Calculated properties

When Cs2AgGaF6 (cesium silver gallium fluoride) [P-3m1] is calculated with r²SCAN+rVV10, the ω_max(Γ) without LO-TO splitting is 563 cm^-1, the Raman scattering efficiency of the strongest peak above 50 cm⁻¹ is 13.9 10⁻⁹ per cm and steradian, the combined scattering efficiency of all Raman peaks above 50 cm⁻¹ (longitudinal optical phonons omitted) is 45.1 10⁻⁹ per cm and steradian and the strongest-peak-to-total Raman area ratio A_peak/A_total is 31 %.
When tantalum dihydride [R3m] is calculated with r2SCAN, the ω_max(Γ) without LO-TO splitting is 1567 cm^-1, the frequency of the lowest-lying optical mode is 99 cm^-1 and the partial-Hessian vibrational wavenumber of H (other atoms frozen) is 1251 cm^-1.
We ran r²SCAN+rVV10 on TiOF2 [Cmcm] and found that its ω_max(Γ) without LO-TO splitting is 771 cm^-1, its wavenumber of the most intense Raman band in the 120–400 cm⁻¹ region is 274 cm^-1, its scattering efficiency S of the strongest band at Raman shifts from 120 to 400 cm⁻¹ is 677.2 10⁻⁹ per cm and steradian, its total Raman scattering efficiency in the 120–400 cm⁻¹ range (excluding LO modes) is 977.5 10⁻⁹ per cm and steradian and its area of the dominant Raman band in the 120–400 cm⁻¹ window normalised to the whole-spectrum area is 21 %.
We ran r2SCAN on NaBaPdH3 (sodium barium palladium hydride) [P63/mmc] and found that its ω_max(Γ) without LO-TO splitting is 1564 cm^-1, its strength of the most intense infrared absorption line normalised to the summed strength of all lines is 42 %, its maximum IR mode intensity is 1662 km/mol per formula unit and its total integrated infrared absorption intensity per unit volume is 41.16 km/mol per Å³.
We ran r²SCAN+rVV10 on VO2F [P21/m] and found that its ω_max(Γ) without LO-TO splitting is 1046 cm^-1, its wavenumber of the most intense Raman band in the 120–400 cm⁻¹ region is 148 cm^-1, its scattering efficiency S of the strongest band at Raman shifts from 120 to 400 cm⁻¹ is 838.1 10⁻⁹ per cm and steradian, its total Raman scattering efficiency in the 120–400 cm⁻¹ range (excluding LO modes) is 2232.7 10⁻⁹ per cm and steradian and its area of the dominant Raman band in the 120–400 cm⁻¹ window normalised to the whole-spectrum area is 22 %.
We ran r²SCAN+rVV10 on BrCl2CsSr [I4/mcm] and found that its ω_max(Γ) without LO-TO splitting is 238 cm^-1, its position of the strongest Raman peak is 89 cm^-1, its Raman scattering efficiency of the strongest peak above 50 cm⁻¹ is 12.1 10⁻⁹ per cm and steradian, its combined scattering efficiency of all Raman peaks above 50 cm⁻¹ (longitudinal optical phonons omitted) is 35.1 10⁻⁹ per cm and steradian and its integrated intensity of the strongest Raman peak relative to the total above 50 cm⁻¹ (LO modes excluded) is 35 %.
We ran r2SCAN on zirconium selenite [P-3] and found that its ω_max(Γ) without LO-TO splitting is 943 cm^-1, its wavenumber of the most intense Raman band in the 700–1400 cm⁻¹ region is 714 cm^-1, its scattering efficiency S of the strongest band at Raman shifts from 700 to 1400 cm⁻¹ is 623.3 10⁻⁹ per cm and steradian, its total Raman scattering efficiency in the 700–1400 cm⁻¹ range (excluding LO modes) is 736.4 10⁻⁹ per cm and steradian and its area of the dominant Raman band in the 700–1400 cm⁻¹ window normalised to the whole-spectrum area is 41 %.
In the lab, KNbO3 (R3m) shows a highest zone-centre phonon of 600 cm⁻¹ (A1(TO) frequency). When rhombohedral potassium niobate is calculated with r2SCAN, the ω_max(Γ) without LO-TO splitting is 591 cm^-1, the wavenumber of the most intense Raman band in the 120–400 cm⁻¹ region is 230 cm^-1, the scattering efficiency S of the strongest band at Raman shifts from 120 to 400 cm⁻¹ is 3407.8 10⁻⁹ per cm and steradian, the total Raman scattering efficiency in the 120–400 cm⁻¹ range (excluding LO modes) is 6732.0 10⁻⁹ per cm and steradian and the area of the dominant Raman band in the 120–400 cm⁻¹ window normalised to the whole-spectrum area is 38 %.